With r2SCAN, we obtain for TcLa15O16Se4S8 in Pmm2 a formation energy of -2.98 eV per atom.
Calculations on GeAsTe3 in P-31m with r2SCAN+rVV10 yield an electrons per atom (filled shells, As 4p) of 2.9, a band centre from the valence band top (filled shells, As 4p) of -4.12 eV, an electrons per atom (filled shells, Te 5s) of 1.9, a band centre from the valence band top (filled shells, Te 5s) of -11.20 eV, an electrons per atom (filled shells, Te 5p) of 4.1 and a band centre from the valence band top (filled shells, Te 5p) of -2.77 eV.
With r2SCAN, we obtain for Co3Mn in I4/mmm a magnetisation of 2.29 T and a spin polarisation at Fermi level of -64 %. In the lab, Co0.75Mn0.25 (alloy, Fm-3m) shows a saturation moment per atom of 0.5 μB (magnetisation).
With a dielectric-dependent hybrid + SOC, we obtain for the β-Al0.75In0.5Ga0.75O3–β-Ga1.5Al0.5O3 heterointerface grown on β-Ga2O3(001) (remark: this method failed a lab check: barrier for holes) a hole barrier from the first layer into the second of 0.089 eV.
Calculations on Mg6SeS5 in C2/m with r2SCAN yield a lattice thermal conductivity along a at 300 K by the Boltzmann equation in r2SCAN of 6.44 W/(m K), a lattice thermal conductivity along b at 300 K by the Boltzmann equation in r2SCAN of 6.07 W/(m K), a lattice thermal conductivity along c at 300 K by the Boltzmann equation in r2SCAN of 6.49 W/(m K), a free path beyond which half of the heat is carried at 300 K by the Boltzmann equation in r2SCAN of 41.4 nm, a mean lattice thermal conductivity with one isotope of each element at 300 K by the Boltzmann equation in r2SCAN of 6.39 W/(m K) and a share of the heat-carrying phonons' scattering that is by four-phonon collisions at 300 K by the Boltzmann equation in r2SCAN of 10.6 %.
With r2SCAN with HSE06 band edges, we obtain for Sc-site Zr (Zr_Sc) in ScEr3K4O8 in R-3m (remark: further charges may be stable; 4f levels left out) a transition level above valence band (+1/0) of 4.63 eV and a transition level below conduction band (+1/0) of 0.86 eV.
Calculations on Fm-3m ZrN(100) on P63/mmc NbSe2(0001) with r2SCAN+rVV10 yield a work of separation of 1.83 J/m², a shortest distance across of 2.76 Å and a contact potential of -3.61 eV.
With CHGNet 0.3.0 (machine-learned potential), we obtain for NiCuSb2 in P-3m1 a volume of 18.5 Å³ per atom. Experimentally, it has a volume of 18.26 Å³/atom (diffraction).